Calculated properties

We ran PET-OMAD-S (machine-learned potential) on AlBN2 (R3m) and found that its entropy at 298.15 K is 31.696 J/(mol K).
We ran self-consistent phonons (a learned potential corrected by r²SCAN+rVV10, on DFT's structure as the potential relaxed it when warm) on KInTe₂ (I4/mcm) (temperature: 300) and found that its vibrational entropy at 300 K from SCPH with an r2SCAN-corrected machine-learning potential is 185.2 J/(mol K) and its temperature above which the structure is dynamically stable by SCPH with a machine-learning potential corrected to r2SCAN is 0.0 K.
When rocksalt rubidium fluoride (RbF) is calculated with PET-OMAD-S (machine-learned potential), the average linear thermal expansion coefficient at 300 K is 37.07 ×10⁻⁶ K⁻¹, the Grüneisen γ(300 K) is 1.763, the constant-pressure heat capacity at 300 K is 50.92 J/(mol K) and the entropy at 298.15 K is 81.20 J/(mol K). Experiment gives it a linear thermal expansion coefficient of 27 10⁻⁶/K (rock-salt), a Grüneisen parameter of 1.43, a heat capacity of 50.5 J/(mol K) (B1, 298.15 K) and a standard entropy of 77.7 J/(mol K) (298 K).
We ran a learned potential, quasi-harmonic to first order, at constant pressure, on a structure that the potential relaxed and DFT didn't on Lu₃MnPd₈Sn₄ (Pm3̄m) and found that its constant-pressure heat capacity at 300 K from a machine-learning potential is 405 J/(mol K).
When In2NP (P-4m2) is calculated with GGA-PBEsol, the min. optical phonon freq. at Γ (imag. as negative) is 85.36 1/cm, the average linear thermal expansion coefficient at 300 K is 4.612 ×10⁻⁶ K⁻¹, the Grüneisen γ(300 K) is 0.705, the constant-pressure heat capacity at 300 K is 86.48 J/(mol K) and the entropy at 298.15 K is 114.24 J/(mol K).
When BaEu₂SiO₅ (I4/mcm) is calculated with r²SCAN, quasi-harmonic to first order, at constant pressure, with the electrons' part, if any, the heat capacity at constant pressure at 300 K (r2SCAN) is 184.5 J/(mol K).
We ran a learned potential, harmonic, on a structure that the potential relaxed and DFT didn't on TlPbBiF₆ (P3) and found that its edge ratio ν_high/ν_low of the lowest-lying vibrational band gap predicted by an ML potential (1 for a gapless spectrum) is 1, its ZPE (MLIP) is 32.4 meV per atom and its vibrational entropy at 298 K from a machine-learning potential is 325.8 J/(mol K).
We ran a learned potential, harmonic, at constant volume, on a structure that the potential relaxed and DFT didn't on ZrOF₂·6H₂O (P2/m) and found that its constant-volume heat capacity CV at 298 K (MLIP, harmonic approximation) is 268 J/(mol K).
When GaAlBP₃ (P3m1) is calculated with PET-OMAD-S (machine-learned potential), the entropy at 298.15 K is 122.64 J/(mol K).
When Rh₂CdIn (Fm3̄m) is calculated with PBEsol, harmonic, at constant volume, the constant-volume heat capacity at 298 K (PBEsol, harmonic approximation) is 95.6 J/(mol K).
When Re₂Sb₄O₁₃ (P2₁/c) is calculated with a learned potential, harmonic, on a structure that the potential relaxed and DFT didn't, the edge ratio ν_high/ν_low of the lowest-lying vibrational band gap predicted by an ML potential (1 for a gapless spectrum) is 1.09, the ZPE (MLIP) is 64.5 meV per atom and the vibrational entropy at 298 K from a machine-learning potential is 498 J/(mol K).
When NaBa₃SbO₆ (R3̄c) (element: Sb) is calculated with a learned potential, harmonic, at constant volume, on a structure that the potential relaxed and DFT didn't, the constant-volume heat capacity CV at 298 K (MLIP, harmonic approximation) is 230 J/(mol K).
We ran PET-OMAD-S (machine-learned potential) on wurtzite indium phosphide (InP) and found that its entropy at 298.15 K is 65.10 J/(mol K). Experiment gives InP (F-43m) a standard entropy of 59.8 J/(mol K) (298.15 K, evaluated compilation).
We ran PBEsol, quasi-harmonic to first order, at constant pressure, with the electrons' part, if any on MgCu4P2 (P42/mnm) and found that its Cp at 300 K (PBEsol) is 167.3 J/(mol K).
When rock-salt ScN (Fm-3m) (at 1.5 GPa) is calculated with GGA-PBEsol, the average linear thermal expansion coefficient at 300 K is 7.310 ×10⁻⁶ K⁻¹, the Grüneisen γ(300 K) is 1.722, the constant-pressure heat capacity at 300 K is 37.92 J/(mol K) and the entropy at 298.15 K is 29.46 J/(mol K). In experiments on ScN (Fm-3m) at ambient pressure, the heat capacity is 37 J/(mol K) and the standard entropy is 30 J/(mol K). In experiments on ScN (face-centred cubic, Fm-3m) at ambient pressure, the linear thermal expansion coefficient is 8.4 10⁻⁶/K (293 to 1343 K).
We ran r²SCAN, harmonic, at constant volume on LuCuS₂ (P3m1) and found that its r2SCAN harmonic phonon heat capacity at 298 K is 92.0 J/(mol K).
When CaCu₂Al₂ (I4/mmm) is calculated with a learned potential, harmonic, on a structure that the potential relaxed and DFT didn't, the edge ratio ν_high/ν_low of the lowest-lying vibrational band gap predicted by an ML potential (1 for a gapless spectrum) is 1.07, the ZPE (MLIP) is 33.9 meV per atom and the vibrational entropy at 298 K from a machine-learning potential is 156.0 J/(mol K).
When antifluorite lithium oxide (Li2O) is calculated with PET-OMAD-S (machine-learned potential), the min. optical phonon freq. at Γ (imag. as negative) is 441.9 1/cm, the average linear thermal expansion coefficient at 300 K is 21.17 ×10⁻⁶ K⁻¹, the Grüneisen γ(300 K) is 1.389, the constant-pressure heat capacity at 300 K is 53.85 J/(mol K) and the entropy at 298.15 K is 37.02 J/(mol K). Measurements on Li2O (Fm-3m) find a linear thermal expansion coefficient of 33.6 10⁻⁶/K (298 to 1273 K), a heat capacity of 54.1 J/(mol K) (298 K) and a standard entropy of 37.6 J/(mol K) (298 K).
We ran GGA-PBEsol on rocksalt tin antimonide (SnSb) (Fm3̄m) and found that its Grüneisen γ(300 K) is 2.055, its constant-pressure heat capacity at 300 K is 51.30 J/(mol K) and its entropy at 298.15 K is 95.02 J/(mol K).
We ran PBEsol, harmonic, at constant volume on ThPt2B2C (I4/mmm) and found that its constant-volume heat capacity at 298 K (PBEsol, harmonic approximation) is 119.4 J/(mol K).
We ran GGA-PBEsol on cubic antiperovskite Ca₃NSb and found that its average linear thermal expansion coefficient at 300 K is 12.62 ×10⁻⁶ K⁻¹, its Grüneisen γ(300 K) is 1.392, its constant-pressure heat capacity at 300 K is 115.15 J/(mol K) and its entropy at 298.15 K is 151.25 J/(mol K).
When YAlGe (Cmcm) (element: Ge) is calculated with PBEsol, harmonic, at constant volume, the constant-volume heat capacity at 298 K (PBEsol, harmonic approximation) is 69.9 J/(mol K).
We ran PET-OMAD-S (machine-learned potential) on α-silver gallium oxide (AgGaO2) (R3̄m) and found that its min. optical phonon freq. at Γ (imag. as negative) is 80.09 1/cm, its average linear thermal expansion coefficient at 300 K is 9.150 ×10⁻⁶ K⁻¹, its in-plane (⊥ c) coefficient of linear thermal expansion at 300 K is 11.67 ×10⁻⁶ K⁻¹, its linear thermal expansion coefficient parallel to the c axis at 300 K is 4.113 ×10⁻⁶ K⁻¹, its Grüneisen γ(300 K) is 1.410 and its constant-pressure heat capacity at 300 K is 81.16 J/(mol K).
We ran PBEsol, harmonic on NaLaS2 (P63mc) and found that its PBEsol first phonon gap edge ratio (upper/lower, 1 if gapless) is 1.11, its E_ZPE from PBEsol phonons is 29.3 meV per atom and its phonon entropy at 298 K calculated with the PBEsol functional is 140.0 J/(mol K).